[r²SCAN] Ge1 Hg1 Li2 O4 (space group Pmn2₁, no. 31): shear modulus = 36 GPa, modulus of elasticity = 93 GPa
[HSE06] corundum (aluminium oxide), (Ca_Al + N_O) complex (remark: Ca_Al–N_O(+5) may not be converged; Ca_Al–N_O(+4) can rearrange into a lower defect; Ca_Al–N_O(+4) may not be converged; the host may rearrange around Ca_Al–N_O(+4)): (5+/4+) CTL above the VBM = 0.07 eV, (5+/4+) CTL below the CBM = 8.03 eV
[HSE06] strontium orthogermanate (space group Pna2₁, no. 33), Cl_O center, crystallographic site 4a located at 0.14, 0.33, 0.61: (+/−) CTL above the VBM = 4.15 eV, (+/−) CTL below the CBM = 1.32 eV
[r²SCAN] Bi1 Lu1 O3 (space group R3c, no. 161): n (E ⊥ c) = 2.247, index of refraction for c-polarized light = 2.212
[HSE06+D3] CIN (space group R3m), at 3 GPa: cell volume per atom = 21.6 Å³ per atom
[r²SCAN+rVV10] Rh(001) on LaPO4(010) (monazite structure) (remark: this method failed a lab check: a work of adhesion's change between two substrates): W_sep = 0.860 J m⁻², min(W_sep, 2γ_metal) = 0.856 J m⁻², wetting angle θ = 136 degrees
[r²SCAN+U and HSE06] Ni2GaSbO6 (space group R3) (remark: signs depend on the cell's orientation): piezoelectric modulus d11 = -0.8 pC/N, piezoelectric modulus d14 = 0.4 pC/N, piezoelectric modulus d15 = 6.3 pC/N, piezoelectric modulus d22 = 1.5 pC/N, piezoelectric modulus d31 = 0.8 pC/N, piezoelectric modulus d33 = -0.1 pC/N
[AK13] Li1 O6 Sc2 Ta1 (space group P2₁/c, no. 14): conduction-band effective mass = 1.68 m_0
[r²SCAN] ZrAu4Zn3 (space group R-3m): formation enthalpy = -0.34 eV atom⁻¹
[HSE06] rubidium stannate (space group Cmcm, no. 63): calculated bandgap energy = 3.93 eV
[HSE06] Al2 Li3 O6 V1 (space group C2/m, no. 12): maximum absolute site-projected moment within V spheres = 1.54 Bohr magnetons
[HSE06] chalcopyrite ZnSnAs2 (space group I-42d), Sc substituting for Sn, 1 in 10: calculated largest energy gap near the Fermi level = 0.898 eV, calculated E_LUMO − E_HOMO = 0.000 eV [experiment: undoped ZnSnAs2 (I-42d): band gap = 0.7 eV (polycrystal, thermal gap from Arrhenius slope of high-temperature conductivity)]
[r²SCAN+rVV10 with HSE06 band edges] hexagonal TiSe(101̄0) contact to tetragonal Bi₂O₂Te(112) (remark: this method failed a lab check: a barrier's change between two metals on one substrate): p-type Schottky barrier height = 0.455 eV
[r²SCAN] C1 N4 Sn2 (space group Aea2, no. 41), ε_[001] = +1.2%, uniaxial: lowest zone-center optical phonon frequency (negative if imaginary) = 37.69 cm-1, average electronic part of the relative permittivity = 4.058, zero-frequency electronic refractive index (directional average) = 2.015
[Boltzmann transport with scattering in proportion to the density of states (r²SCAN's bands fitted to HSE06's, with spin-orbit coupling)] C1 Si7 (space group P4̄3m, no. 215): undoped Seebeck coefficient at 300 K (scattering rate proportional to the DOS) = -334 μV/K, Seebeck coefficient at 300 K and an electron concentration of 10²⁰ cm⁻³ with a scattering rate proportional to the density of states = 5 μV/K, Seebeck coefficient at 300 K and a hole concentration of 10²⁰ cm⁻³ (scattering rate proportional to the DOS) = 79 μV/K
[HSE06+BSE] lanthanum zirconate (space group Fd3̄m, no. 227) (remark: doubtful): ground-state direct-exciton binding energy = 0.452 eV, index of refraction at 589 nm (excitons included) = 2.147